Calculated properties

hexagonal diamond elemental silicon, +0.5% uniaxial strain along [11-20]; MACE-MPA-0 (machine-learned potential); average volume per atom 20.6 A^3/atom [measured: unstrained Si (Fd-3m): volume = 20.02 Å³/atom (298 K, diffraction)]
rock-salt LiCl (Fm-3m); r²SCAN; average volume per atom 16.9 A^3/atom [measured: volume = 17.00 Å³/atom (diffraction)]
hexagonal B1 Li1 Mg1 S3 (P6<sub>3</sub>22); r²SCAN; average volume per atom 16.4 A^3/atom
rhombohedral Ag1 Sb2 Te4 Tl1 (R-3m); r²SCAN; average volume per atom 31.2 A^3/atom
ZnMn2O3 (Imm2); r2SCAN+U; average volume per atom 12.8 A^3/atom
tetragonal Cs1 H4 In1 (I-42m); r²SCAN; average volume per atom 24.8 A^3/atom
rhombohedral perovskite lanthanum aluminium oxide; GGA-PBEsol; average volume per atom 10.8 A^3/atom [measured: volume = 10.85 Å³/atom (diffraction)]
β-SrSi2 (I41/amd); GGA-PBEsol; average volume per atom 22.0 A^3/atom [measured: volume = 22.63 Å³/atom (diffraction)]
trigonal Au2 Ge2 K1 Th1 (P-3m1); GGA-PBEsol; average volume per atom 24.9 A^3/atom
Cs2KCa2F7 (I4/mmm); HSE; average volume per atom 20.0 A^3/atom
tetragonal Ag1 P3 (I-42d); r²SCAN; average volume per atom 19.5 A^3/atom
tetragonal B2 Hf1 Ti1 (P4/mmm); LDA; average volume per atom 12.3 A^3/atom